DFT results

At the PBEsol+D3(BJ) level, a sheet of gray As in R-3m (2 layers) shows an energy of cleavage of 1.21 J m⁻². According to DFT-PBEsol, magnesium dicarbide in I4/mmm has a lowest optical phonon frequency at Γ (imaginary shown as negative) of 169.5 cm-1, a direction-averaged lattice contribution to the thermal conductivity at 300 K of 15.84 W/(m K), a κ_ph(300 K) perpendicular to the c axis of 4.896 W/(m K), a c-axis lattice thermal conductivity at 300 K of 37.72 W/(m K) and an isotropic average of the lattice thermal conductivity tensor at 300 K in the absence of isotopic disorder of 16.12 W/(m K). At the DFT (r2SCAN) level, Li6HfTi2N6 in P-3 shows a net magnetization of 0.00 μB/atom. According to GW (G0W0 from r2SCAN), Al2BeS4 in I-4 has a calculated band gap of 4.79 eV. According to DFT (r2SCAN), AlBi2Ca3La3 in P-62m has a density of 5.27 g/cm³, an E_compound − E_competing phases of 102 meV atom⁻¹, an atomisation energy per atom of 3.54 eV/atom and a N(E_F) of 0.56 per eV per atom. At the GW (G0W0 from PBE) level, zinc-blende carborundum (under uniaxial strain of +2% in the [001] direction, other dimensions fixed) shows a calculated E_g^dir of 5.560 eV. As measured, unstrained SiC (3C, F-43m) has a smallest direct gap of 6.0 eV (298 K). At the DFT (r2SCAN) level, ordered MnSe0.5S0.5 in P4mm shows a calculated band gap of 1.60 eV. At the DFT (r2SCAN) level, NNbTa in P4/nmm shows a lowest optical phonon frequency at Γ (imaginary shown as negative) of 99.13 cm-1. At the r2SCAN+rVV10 level, Cu2Te4W in I-42m shows a mean atomic volume of 27.8 A^3/atom. At the DFT (r2SCAN) level, AlK3O3 in C2/m shows a density of 2.66 g/cm³, an E_compound − E_competing phases of -20 meV atom⁻¹ and an atomisation energy per atom of 4.27 eV/atom. According to Boltzmann equation in r2SCAN, rubidium metaarsenite in I-4 (temperature: 300) has an average lattice thermal conductivity at 300 K (r2SCAN) of 0.63 W/(m K). According to r2SCAN+rVV10, β-gallium monoselenide in P63/mmc has a formation enthalpy of -0.68 eV/atom. Measurements on GaSe (phase not stated) find a formation enthalpy of -145 kJ/mol, or -0.7514 eV/atom (single crystal, 298.15 K, combustion and synthesis calorimetry). At the r2SCAN+rVV10 level, Cl3RbV in P63/mmc shows a modulus of rigidity (G) of 8 GPa and a modulus of elasticity in tension of 21 GPa. According to r2SCAN+rVV10, AsNaS2 in P21/c has a formation enthalpy of -0.72 eV/atom. At the DFT-PBEsol level, KPt2 in Pmma shows a net magnetization of 0.00 μB/atom. At the DFT (r2SCAN) level, gold monocyanide in P6mm shows a net magnetization of 0.00 μB/atom. At the MACE-MPA-0 (machine-learned potential) level, AlCo4Ti in F-43m shows a lowest optical phonon frequency at Γ (imaginary shown as negative) of 46.80 cm-1. According to vdW-DF-C09, lanthanum scandium oxide in P-6m2 has a θ_D from elastic constants of 368.2 K. According to hybrid DFT (HSE06), N3NaSi2 in Cmc21 has a calculated min. direct gap of 5.83 eV. According to revTPSS, GePdPtSiTi2 in Pmm2 (m/n superlattice, m = 1, n = 1) has a mean atomic volume of 16.9 A^3/atom. At the the study of a defect (r2SCAN, against HSE06's band edges, with one trapped carrier's self-interaction removed) level, Zn-site Li in ordered Cd0.25Zn0.75Se in P-43m shows a mid-gap defect formation energy in the most favourable chemical-potential limit of 0.08 eV. At the r2SCAN+rVV10 level, NiTa4Te4 in Ibam shows a mean atomic volume of 25.9 A^3/atom. According to DFT-PBEsol, AlIr2Zn in P4/mmm (element: Zn) has a V_zz(Zn) of 0.48 10²¹ V/m², an asymmetry parameter of the electric field gradient at the zinc site of 0.00, a quadrupole coupling constant of ⁶⁷Zn of 1.41 MHz and a highest ⁶⁷Zn NQR frequency of 0.42 MHz. According to r2SCAN+rVV10, indium selenobromide in R3m has a density of 5.34 g/cm³, an E_compound − E_competing phases of 20 meV atom⁻¹ and an atomisation energy per atom of 3.10 eV/atom. In the lab, InSeBr (CdCl2 type, R-3m) shows a density of 5.11 g/cm³ (experimental density, not X-ray). At the DFT (r2SCAN) level, CsCl-type HgLu shows a density of 13.17 g/cm³, an E_compound − E_competing phases of -93 meV atom⁻¹, an atomisation energy per atom of 2.91 eV/atom and a N(E_F) of 0.52 per eV per atom. According to SCAN, TiGeO4 in R-3m (on the lattice of SnGeO4) (remark: doubtful) has a m_h* (harmonic average over directions) of 2.067 m_0. At the DFT (r2SCAN) level, InAu2Sb in P-6m2 shows a calculated band gap of 0.00 eV. At the DFT (r2SCAN) level, ZrBe2Si2 in P-3m1 (no spin) shows a density of 3.73 g/cm³, an atomisation energy per atom of 4.78 eV/atom and a N(E_F) of 0.18 per eV per atom. At the GFN1-xTB (tight binding) level, Al4P3As in P-4m2 shows a mean atomic volume of 21.5 A^3/atom. At the hybrid DFT (HSE06) level, lithium zinc vanadate in I-4 shows a calculated band gap of 4.84 eV. At the DFT-PBE level, zirconium dodecaboride in Fm-3m shows a calculated band gap of 0.00 eV. Measurements on it find a band gap of 0 eV (a metal, no gap). At the DFT (LDA) level, the (0 0 1) facet of Ga2Ni3Sb2 in C2/m (slab thickness = 15.4 Å) shows a work function of 4.32 eV.